Crystal	Symmetry	Case	experiment	Functional	Result
ordered AlP0.5Sb0.5	P-4m2, No. 115	-0.75% [001] uniaxial strain	-	DFT (PBEsol)	polycrystalline P-wave velocity 5.742 km s⁻¹; polycrystalline transverse sound velocity 3.197 km s⁻¹; Debye temperature ΘD from the average sound velocity 365.5 K
NaSbSr	P-62m, No. 189	-	-	rev-vdW-DF2	mean atomic volume 31.9 Å^3/atom
AgO6TlV2	C2/c, No. 15	-	-	HSE06 hybrid DFT	calculated direct band gap 3.61 eV
cubic BP	-	under an applied pressure of 5 GPa	BP (zinc blende, F-43m) at ambient pressure: bulk modulus = 173 GPa (elastic measurements)	DFT (PBEsol)	bulk modulus B0 188 GPa
CrF2O2	Fmm2, No. 42	-	-	r2SCAN+rVV10	mass per unit volume 2.91 g/cm^3; signed distance to the hull of all other phases (positive above) 102 meV per atom; cohesive energy per atom 4.28 eV per atom
HfGeO4	I41/a	-	-	r2SCAN+rVV10	net magnetic moment μ 0.00 μ_B/atom
CoNp2Sb3	P4mm, No. 99	-	-	r2SCAN meta-GGA	ΔEf -0.61 eV per atom
NiO4Pd2	C2/m, No. 12	-	-	PBE+U	mass per unit volume 6.59 g/cm^3; density of states at the Fermi level 0.33 per eV per atom
Bi2CdO6Sn	R3, No. 146	-	-	HSE06 with spin-orbit coupling	difference between the minimum direct gap and the fundamental gap (HSE06+SOC) 0.09 eV; valley splitting Δv of the valence band edge at the HSE06 level 9 meV
O4SmV	Ia-3d, No. 230	-	-	r2SCAN, of the electrons alone, at long wavelengths	refractive index n 1.986; refractive index anisotropy (Δn) 0.000
hexagonal NiSb	-	-	-	LAK	density of states within about 0.2 eV of the Fermi energy 0.462 states/eV per atom; average vF 6.511 10⁵ m/s
wurtzite ZnO	P63mc	+1.6% biaxial strain in the (0001) plane, other dimensions held	unstrained ZnO (wurtzite, P63mc): electron mass = 0.27 m_e	GLLB-SC	conduction-band effective mass 0.23 m_e